Computed values

Y$_4$Se$_3$S in P4/mmm by r²SCAN+rVV10 -> formation energy from the elements -2.1 eV/atom
SrAgPdSi$_2$ in I$\bar{4}$m2 by r2SCAN meta-GGA -> electron-phonon resistivity at 300 K 16 μΩ·cm
MnPdAuIn in F$\bar{4}$3m by r2SCAN meta-GGA -> number of 5s electrons per indium atom in filled states 1.3, mean energy of the filled indium 5s states measured from the Fermi level -6.56 eV, number of 5p electrons per indium atom in filled states 2.6, mean energy of the filled indium 5p states measured from the Fermi level -3.65 eV
carborundum in Imm2, ε$_{biax}$ = -0.8% in the (100) plane by r2SCAN meta-GGA -> E(ε) − E(0) 2.468 meV atom⁻¹, mean biaxial stress (tension positive) -4.542 GPa
Hf$_8$C$_2$O in C2/m by r2SCAN meta-GGA -> unscreened Drude plasma frequency ħω_p 2.23 eV, minimum Drude plasma frequency over polarization directions 1.86 eV, lowest plasmon excitation energy 18.84 eV, absorptance averaged over the solar spectrum in the opaque limit 49 %, T$_{vis}$ of a 10 nm film 30 %, spectral width of the hyperbolic regime 0.00 eV
SrPd$_3$Si in P4/nmm, neutral point defect $\mathrm{V_{Pd}}$ (9-fold site), calculated in a cell of 40 atoms by DFT-LDA -> density of states within about 0.4 eV of the Fermi energy 0.427 states/eV per atom
I-42d AgAlTe2(110) on F-43m InAs(110), fit 2 by r²SCAN+rVV10 (remark: this method missed its lab check) -> ΔE$_v$ (AgAlTe$_2$ relative to InAs) -0.05 eV, ΔE$_c$ (AgAlTe$_2$ relative to InAs) 1.50 eV
K$_3$TaTe$_2$S$_2$ in Fmm2 by r²SCAN+SOC -> energy separation of the spin-split valence bands 6 meV, α (VB spin splitting) 0.06 eV Å, conduction band spin-splitting energy 3 meV, coefficient α of the linear-in-k spin splitting in the conduction band 0.23 eV Å
Tl2(SH)Br in P21/m by r²SCAN+rVV10 -> energy above the hull (EAH) 14 meV atom⁻¹, atomization energy per atom 2.87 eV/atom, ρ 6.70 g/cc, spin-orbit-corrected formation energy per atom -0.494 eV/atom
Ca$_3$CuNi$_2$(PO$_4$)$_4$ in C2/c by r²SCAN+U -> formation energy from the elements -2.6 eV/atom
B33 HfPt in Cmcm by rVV10 -> formation energy from the elements -1.1 eV/atom; vs experiment: formation enthalpy = -226 kJ/mol (experimental value quoted from Gachon et al.)
Rb$_4$BrClF$_2$ in Imma by r²SCAN+SOC -> energy separation of the spin-split valence bands 0.00 meV, α (VB spin splitting) 0.00 eV Å, conduction band spin-splitting energy 0.00 meV, coefficient α of the linear-in-k spin splitting in the conduction band 0.00 eV Å
nitronium nitrate (N2O5) in P63/mmc by HSE06 hybrid DFT -> computed minimum direct energy gap 3.32 eV, computed SOC-corrected band gap 3.17 eV
LiY2OsO6 in P21/c by r2SCAN meta-GGA -> electron density-of-states effective mass 4.7 m0, effective density of states in the conduction band at 300 K 2.6e+20 cm⁻³, spacing of the two lowest conduction bands in the spin channel of the CBM 0.02 eV, hole eff. mass 3.2 m0, m$_{dh}$* 3.1 m0, effective density of states in the valence band at 300 K 1.4e+20 cm⁻³
Mg$_2$BiPO$_6$ in Cmcm by DFT (PBEsol) -> atomic volume 12 Å3/atom; vs experiment: Mg2BiPO6 (Pnma): volume = 12.25 Å³/atom (diffraction)
Heusler Pd$_2$TiSn by BLYP -> formation energy from the elements -0.5 eV/atom